{"formula": "Ti3CrFe4", "sg": "Im-3m", "xc": "DFT (PBEsol)", "largest site-resolved magnetic moment [Bohr magnetons]": 1.37, "magnetization [T]": 0.23, "absolute spin polarisation at the Fermi level [%]": 83, "energy change from FM to the most stable non-FM ordering [meV per magnetic atom]": 39}
{"formula": "CeTiGe", "sg": "No. 139", "xc": "r2SCAN meta-GGA", "largest site-resolved magnetic moment [Bohr magnetons]": 1.16, "magnetization [T]": 0.51, "absolute spin polarisation at the Fermi level [%]": 66, "energy change from FM to the most stable non-FM ordering [meV per magnetic atom]": 43}
{"formula": "MnFeTe2", "sg": "Pna21", "xc": "r2SCAN+rVV10", "largest site-resolved magnetic moment [Bohr magnetons]": 4.30, "magnetization [T]": 0.10, "energy change from FM to the most stable non-FM ordering [meV per magnetic atom]": -154}
{"formula": "Na2NiRuO6", "sg": "No. 14", "xc": "r2SCAN+U", "largest site-resolved magnetic moment [Bohr magnetons]": 1.60, "magnetization [T]": 0.00, "energy change from FM to the most stable non-FM ordering [meV per magnetic atom]": -65}
{"formula": "Sc6Cu16Al7", "sg": "No. 225", "xc": "r2SCAN meta-GGA", "largest site-resolved magnetic moment [Bohr magnetons]": 0.06, "magnetization [T]": 0.03, "absolute spin polarisation at the Fermi level [%]": 4, "energy change from FM to the most stable non-FM ordering [meV per magnetic atom]": 7}
{"formula": "Li10Mn2O7", "sg": "No. 2", "xc": "DFT (PBE)", "largest site-resolved magnetic moment [Bohr magnetons]": 3.44, "magnetization [T]": 0.00, "energy change from FM to the most stable non-FM ordering [meV per magnetic atom]": -308}
{"formula": "La2MnCrO6", "sg": "No. 2", "xc": "r2SCAN meta-GGA", "largest site-resolved magnetic moment [Bohr magnetons]": 3.18, "magnetization [T]": 0.00, "energy change from FM to the most stable non-FM ordering [meV per magnetic atom]": -40}
{"formula": "Eu2RhSi", "sg": "No. 38", "xc": "DFT (PBE)", "largest site-resolved magnetic moment [Bohr magnetons]": 6.75, "magnetization [T]": 1.64, "absolute spin polarisation at the Fermi level [%]": 41, "energy change from FM to the most stable non-FM ordering [meV per magnetic atom]": 5}
{"formula": "LiMn4O8", "sg": "P2/m", "xc": "r2SCAN+U", "largest site-resolved magnetic moment [Bohr magnetons]": 3.28, "magnetization [T]": 1.19, "energy change from FM to the most stable non-FM ordering [meV per magnetic atom]": 8}
{"formula": "KMnP", "sg": "No. 129", "xc": "DFT (PBE)", "largest site-resolved magnetic moment [Bohr magnetons]": 2.85, "magnetization [T]": 0.00, "absolute spin polarisation at the Fermi level [%]": 0.0, "energy change from FM to the most stable non-FM ordering [meV per magnetic atom]": -80, "observed": "ordered moment = 3.96 μB (powder, for Mn, 12 K, neutron diffraction)"}
{"formula": "Zr2TiTl", "sg": "No. 123", "xc": "r2SCAN meta-GGA", "largest site-resolved magnetic moment [Bohr magnetons]": 1.62, "magnetization [T]": 0.00, "absolute spin polarisation at the Fermi level [%]": 0.0, "energy change from FM to the most stable non-FM ordering [meV per magnetic atom]": -93}
{"formula": "NiCrO3", "sg": "No. 148", "xc": "r2SCAN+rVV10", "largest site-resolved magnetic moment [Bohr magnetons]": 1.66, "magnetization [T]": 0.00}
{"formula": "MnCo4Al3", "sg": "No. 229", "xc": "r2SCAN+rVV10", "largest site-resolved magnetic moment [Bohr magnetons]": 3.04, "magnetization [T]": 0.55, "absolute spin polarisation at the Fermi level [%]": 28, "energy change from FM to the most stable non-FM ordering [meV per magnetic atom]": 36}
{"formula": "LiTiRuGe", "sg": "F-43m", "xc": "r2SCAN meta-GGA", "largest site-resolved magnetic moment [Bohr magnetons]": 0.42, "magnetization [T]": 0.15, "absolute spin polarisation at the Fermi level [%]": 24, "energy change from FM to the most stable non-FM ordering [meV per magnetic atom]": 14}
{"formula": "K2FeBr4", "sg": "No. 121", "xc": "r2SCAN+U+rVV10", "remark": "the magnetic order is undecided", "largest site-resolved magnetic moment [Bohr magnetons]": 3.57, "magnetization [T]": 0.15, "energy change from FM to the most stable non-FM ordering [meV per magnetic atom]": 0.0}
{"formula": "CuMn2O4", "sg": "I41/amd", "xc": "r2SCAN meta-GGA", "largest site-resolved magnetic moment [Bohr magnetons]": 2.98, "magnetization [T]": 0.00, "absolute spin polarisation at the Fermi level [%]": 0.0}
{"formula": "LiTiCl3", "sg": "P6322", "xc": "r2SCAN+U", "remark": "the magnetic order is undecided", "largest site-resolved magnetic moment [Bohr magnetons]": 1.62, "magnetization [T]": 0.00, "energy change from FM to the most stable non-FM ordering [meV per magnetic atom]": 0.0}
{"formula": "Hg3CrS2F6", "sg": "No. 164", "xc": "r2SCAN+rVV10", "remark": "the magnetic order is undecided", "largest site-resolved magnetic moment [Bohr magnetons]": 1.61, "magnetization [T]": 0.11, "energy change from FM to the most stable non-FM ordering [meV per magnetic atom]": 0.0}
{"formula": "K2OsTaO6", "sg": "No. 194", "xc": "r2SCAN meta-GGA", "largest site-resolved magnetic moment [Bohr magnetons]": 1.07, "magnetization [T]": 0.00, "energy change from FM to the most stable non-FM ordering [meV per magnetic atom]": -191}
{"formula": "ScNb2Al", "sg": "Fm-3m", "xc": "r2SCAN+rVV10", "largest site-resolved magnetic moment [Bohr magnetons]": 1.13, "magnetization [T]": 0.00, "absolute spin polarisation at the Fermi level [%]": 0.0, "energy change from FM to the most stable non-FM ordering [meV per magnetic atom]": -70}
{"formula": "LaEuNi2O6", "sg": "No. 26", "xc": "DFT (PBE)", "largest site-resolved magnetic moment [Bohr magnetons]": 6.10, "magnetization [T]": 0.00, "absolute spin polarisation at the Fermi level [%]": 0.0, "energy change from FM to the most stable non-FM ordering [meV per magnetic atom]": -5}
{"formula": "Ra11VO13", "sg": "No. 6", "xc": "r2SCAN+U", "largest site-resolved magnetic moment [Bohr magnetons]": 0.70, "magnetization [T]": 0.00, "energy change from FM to the most stable non-FM ordering [meV per magnetic atom]": -1}
{"formula": "Na8MnO", "sg": "No. 164", "xc": "r2SCAN meta-GGA", "largest site-resolved magnetic moment [Bohr magnetons]": 3.98, "magnetization [T]": 0.00, "absolute spin polarisation at the Fermi level [%]": 0.0, "energy change from FM to the most stable non-FM ordering [meV per magnetic atom]": -97}
{"formula": "NaMnAs", "sg": "No. 129", "xc": "HSE06 hybrid DFT", "largest site-resolved magnetic moment [Bohr magnetons]": 4.25, "magnetization [T]": 0.00, "energy change from FM to the most stable non-FM ordering [meV per magnetic atom]": -350, "observed": "ordered moment = 4.01 μB (for Mn, at 14 K, by neutron diffraction)"}